Simulation summary

SnSi2O6 (C2/c, no. 15), absolute temperature 300 K by r²SCAN → lattice component of thermal conductivity (κl) 13 W/mK, monoisotopic lattice thermal conductivity 13 W/mK, phonon thermal conductivity for a grain size of 100 nm 7.3 W/mK, thermal diffusivity of the lattice 5.9 mm²/s, isochoric heat capacity per unit volume 2.18 MJ/(m³ K), heat-capacity-weighted relative anharmonic linewidth (% of phonon frequency) 1.2
filled skutterudite CeOs4P12, absolute temperature 300 K by r²SCAN → lattice component of thermal conductivity (κl) 19 W/mK, monoisotopic lattice thermal conductivity 19 W/mK, phonon thermal conductivity for a grain size of 100 nm 7.9 W/mK, thermal diffusivity of the lattice 8.4 mm²/s, isochoric heat capacity per unit volume 2.24 MJ/(m³ K), heat-capacity-weighted relative anharmonic linewidth (% of phonon frequency) 0.36; vs experimental value: thermal conductivity = 10.5 W/(m K) (filled skutterudite, LaFe4P12 type, 5e+19 carriers per cm³, 298 K, p-type, as-grown)
Ca-Mg-Bi compound CaMg2Bi2 (P-3m1, no. 164), absolute temperature 300 K by r²SCAN+rVV10 → a-axis phonon thermal conductivity κph 5.0 W/mK, lattice thermal conductivity κl in the b direction 5.0 W/mK, lattice thermal conductivity along the c axis 5.1 W/mK; vs experimental value: thermal conductivity = 2.9 W/(m K) (polycrystal, 302 K, less the electrons' part), thermal conductivity = 2.91 W/(m K) (polycrystal, 295 K, less the electrons' part, measured total less Wiedemann-Franz electronic part)
TlBiP2S6 (P21), at 300 K by r²SCAN → lattice component of thermal conductivity (κl) 0.41 W/mK, monoisotopic lattice thermal conductivity 0.41 W/mK, phonon thermal conductivity for a grain size of 100 nm 0.35 W/mK, thermal diffusivity of the lattice 0.28 mm²/s, isochoric heat capacity per unit volume 1.45 MJ/(m³ K), heat-capacity-weighted relative anharmonic linewidth (% of phonon frequency) 4.9
barium dysprosium copper telluride (BaDyCuTe3) (Cmcm, no. 63), absolute temperature 300 K by r²SCAN+rVV10 → lattice component of thermal conductivity (κl) 1.6 W/mK, monoisotopic lattice thermal conductivity 1.6 W/mK, phonon thermal conductivity for a grain size of 100 nm 1.2 W/mK, thermal diffusivity of the lattice 1.2 mm²/s, isochoric heat capacity per unit volume 1.32 MJ/(m³ K), heat-capacity-weighted relative anharmonic linewidth (% of phonon frequency) 2.4
BaBiO2I (Cmcm, no. 63), absolute temperature 300 K by r²SCAN → lattice component of thermal conductivity (κl) 2.8 W/mK, monoisotopic lattice thermal conductivity 2.8 W/mK, phonon thermal conductivity for a grain size of 100 nm 2.2 W/mK, thermal diffusivity of the lattice 1.9 mm²/s, isochoric heat capacity per unit volume 1.46 MJ/(m³ K), heat-capacity-weighted relative anharmonic linewidth (% of phonon frequency) 2.3
hexagonal antiperovskite Ba3SbN, absolute temperature 300 K by r²SCAN+rVV10 → a-axis phonon thermal conductivity κph 0.86 W/mK, lattice thermal conductivity κl in the b direction 0.86 W/mK, lattice thermal conductivity along the c axis 2.7 W/mK
Tb2CuGe4O12 (P-1, no. 2), absolute temperature 300 K by r²SCAN → lattice component of thermal conductivity (κl) 4.1 W/mK, monoisotopic lattice thermal conductivity 4.1 W/mK, phonon thermal conductivity for a grain size of 100 nm 2.9 W/mK, thermal diffusivity of the lattice 1.8 mm²/s, isochoric heat capacity per unit volume 2.31 MJ/(m³ K), heat-capacity-weighted relative anharmonic linewidth (% of phonon frequency) 2.0
TaBO4 (I41/amd), at 600 K by r²SCAN → a-axis phonon thermal conductivity κph 18 W/mK, lattice thermal conductivity κl in the b direction 18 W/mK, lattice thermal conductivity along the c axis 21 W/mK
lanthanum magnesium zirconium oxide (La2MgZrO6) (P2_1/c, no. 14), absolute temperature 300 K by r²SCAN → a-axis phonon thermal conductivity κph 4.0 W/mK, lattice thermal conductivity κl in the b direction 3.4 W/mK, lattice thermal conductivity along the c axis 4.0 W/mK
thallium copper hafnium sulfide (TlCuHfS3) (Cmcm, no. 63), absolute temperature 300 K by r²SCAN → a-axis phonon thermal conductivity κph 2.3 W/mK, lattice thermal conductivity κl in the b direction 0.37 W/mK, lattice thermal conductivity along the c axis 2.0 W/mK
Mg14CdZnO16 (Pmmm), at 600 K by r²SCAN → lattice component of thermal conductivity (κl) 8.0 W/mK, monoisotopic lattice thermal conductivity 8.1 W/mK, phonon thermal conductivity for a grain size of 100 nm 4.9 W/mK, thermal diffusivity of the lattice 2.0 mm²/s, isochoric heat capacity per unit volume 4.00 MJ/(m³ K), heat-capacity-weighted relative anharmonic linewidth (% of phonon frequency) 3.4
orthorhombic SrUO4, absolute temperature 300 K by r²SCAN → lattice component of thermal conductivity (κl) 2.1 W/mK, monoisotopic lattice thermal conductivity 2.1 W/mK, phonon thermal conductivity for a grain size of 100 nm 1.9 W/mK, thermal diffusivity of the lattice 0.92 mm²/s, isochoric heat capacity per unit volume 2.29 MJ/(m³ K), heat-capacity-weighted relative anharmonic linewidth (% of phonon frequency) 4.1
strontium silver bismuth oxide (Sr2AgBiO6) (P2_1/c, no. 14), absolute temperature 300 K by r²SCAN → a-axis phonon thermal conductivity κph 5.3 W/mK, lattice thermal conductivity κl in the b direction 4.8 W/mK, lattice thermal conductivity along the c axis 4.0 W/mK
Gd3FeO6 (Cmc21), at 300 K by r²SCAN+U → a-axis phonon thermal conductivity κph 4.4 W/mK, lattice thermal conductivity κl in the b direction 3.8 W/mK, lattice thermal conductivity along the c axis 6.0 W/mK
Ca4AsPO (I4mm, no. 107), absolute temperature 300 K by r²SCAN → lattice component of thermal conductivity (κl) 2.1 W/mK, monoisotopic lattice thermal conductivity 2.1 W/mK, phonon thermal conductivity for a grain size of 100 nm 1.6 W/mK, thermal diffusivity of the lattice 1.2 mm²/s, isochoric heat capacity per unit volume 1.70 MJ/(m³ K), heat-capacity-weighted relative anharmonic linewidth (% of phonon frequency) 6.6
barium calcium vanadium oxide (BaCaV2O7) (Pnma, no. 62), absolute temperature 300 K by r²SCAN → a-axis phonon thermal conductivity κph 0.70 W/mK, lattice thermal conductivity κl in the b direction 1.0 W/mK, lattice thermal conductivity along the c axis 0.81 W/mK
CaCuO2 (Cmmm), at 300 K by r²SCAN → a-axis phonon thermal conductivity κph 6.1 W/mK, lattice thermal conductivity κl in the b direction 7.1 W/mK, lattice thermal conductivity along the c axis 6.7 W/mK
Ho(SeO3)Cl (Pnma, no. 62), absolute temperature 300 K by r²SCAN → a-axis phonon thermal conductivity κph 1.2 W/mK, lattice thermal conductivity κl in the b direction 3.6 W/mK, lattice thermal conductivity along the c axis 2.0 W/mK
Mg3MnO2(BO3)2 (C2/m, no. 12), absolute temperature 300 K by r²SCAN+U → a-axis phonon thermal conductivity κph 13 W/mK, lattice thermal conductivity κl in the b direction 32 W/mK, lattice thermal conductivity along the c axis 22 W/mK